Computed values

trigonal Th2N2Se [P-3m1] | DFT (r2SCAN) | shear modulus 63 GPa | Young's modulus E 162 GPa
monoclinic YCo3OsB4 [Pc] | DFT (r2SCAN) | shear modulus 119 GPa | Young's modulus E 305 GPa
TiVB3 [Cmcm] | DFT (r2SCAN) | shear modulus 256.3 GPa | Young's modulus E 585 GPa
orthorhombic EuPt5H4 [Cmmm] | DFT (r2SCAN) | shear modulus 38 GPa | Young's modulus E 106 GPa
tetragonal CaCoGa5 [P4/mmm] | DFT (r2SCAN) | shear modulus 54 GPa | Young's modulus E 132 GPa
tetragonal Ba2CdPtO4 [P4/mmm] | DFT (r2SCAN) | shear modulus 51 GPa | Young's modulus E 132 GPa
Hg2UO4 [R-3m] | r²SCAN+rVV10 | shear modulus 12.4 GPa | Young's modulus E 36 GPa
SrIrSi [P4/nmm] | DFT (r2SCAN) | shear modulus 36 GPa | Young's modulus E 85 GPa
hexagonal K2Mg2TeO6 [P6_3/mcm] | r²SCAN+rVV10 | shear modulus 45 GPa | Young's modulus E 114 GPa
Th2SbTe [Fm-3m] | DFT (r2SCAN) | shear modulus 50.6 GPa | Young's modulus E 127 GPa
Cr3BC [Cmcm], no spin | DFT (r2SCAN) | shear modulus 181 GPa | Young's modulus E 455 GPa
zircon-type HfSiO4 | DFT (r2SCAN) | shear modulus 114 GPa | Young's modulus E 296 GPa [experiment: Young's modulus 297 GPa (powder, nanoindentation)]